Computed values

Formula; Space group; Case; Method; Cell volume per atom [A^3/atom]; measured
Eu4Sb2O; I4/mmm; -; r2SCAN+rVV10; 28.0; -
SnPb₂MgSe₄; No. 12; under 3 GPa; PET-OMat-S (machine-learned potential); 25.7; -
In₄P₃Sb; No. 38; -; WC; 27.4; -
ZnHgCsF₆; No. 74; -; r2SCAN; 17.5; -
SnPt₅Sc₆; No. 10; -; r2SCAN; 18.5; -
Al₇Ag; No. 10; -; HSEsol+SOC; 16.2; -
SnBe₂GeP₄; No. 82; ε_biax = -1% in the (001) plane; HSE06; 18.3; -
In3Al2Sb5; C2/m; -; PBEsol; 25.7; -
FeCoGaAl; Pmmm; -; r2SCAN; 12.0; -
Li2TeO4; P21/c; no spin; r2SCAN+rVV10; 10.3; Li2TeO4 (P4122): volume 10.82 Å³/atom (diffraction)
Heusler AlCu₂Ti; -; ε_biax = +2% in the (110) plane; r2SCAN; 13.7; unstrained AlCu2Ti (Fm-3m): volume 13.66 Å³/atom (diffraction)
4H-tin disulfide; No. 186; -; PET-OMat-S+D3(BJ) (machine-learned potential); 22.7; -